Simulation summary

DFT (r2SCAN) gives HfOsAs [P-62m] a volume of 16.2 Å³/atom.
r²SCAN+rVV10 gives IrSi3P3 [Cm] a volume of 16.6 Å³/atom.
PET-OMAD-S (machine-learned potential) gives MoAs [I4_1md] a volume of 15.9 Å³/atom.
r²SCAN+rVV10 gives Lu2GeBr2 [R-3m] a volume of 26.9 Å³/atom.
DFT (r2SCAN) predicts that Y2RhIr4AlB2 [P4/mbm] has a volume of 14.2 Å³/atom.
DFT (r2SCAN) gives Fe3InTe3 [C2/m] a volume of 23.6 Å³/atom.
PET-OMat-S (machine-learned potential) gives beta-HGaO2 [Pmn2_1] a volume of 8.3 Å³/atom. As measured, HGaO2 (Pnma) has a volume of 8.19 Å³/atom (diffraction).
DFT (r2SCAN) gives hexagonal NbB2 (+2% uniaxial strain parallel to [11-20]) a volume of 9.3 Å³/atom.
r²SCAN+D3 predicts that SbOCl5 [R3] has a volume of 28.1 Å³/atom.
DFT (PBE) predicts that LuPtAl2 [Cmcm] has a volume of 18.5 Å³/atom.
r²SCAN+D4 predicts that HIClO [P-1] has a volume of 22.6 Å³/atom.
DFT (PBE) predicts that NaCl-type ScSe has a volume of 20.6 Å³/atom. Measurements on it find a volume of 20.09 Å³/atom (diffraction).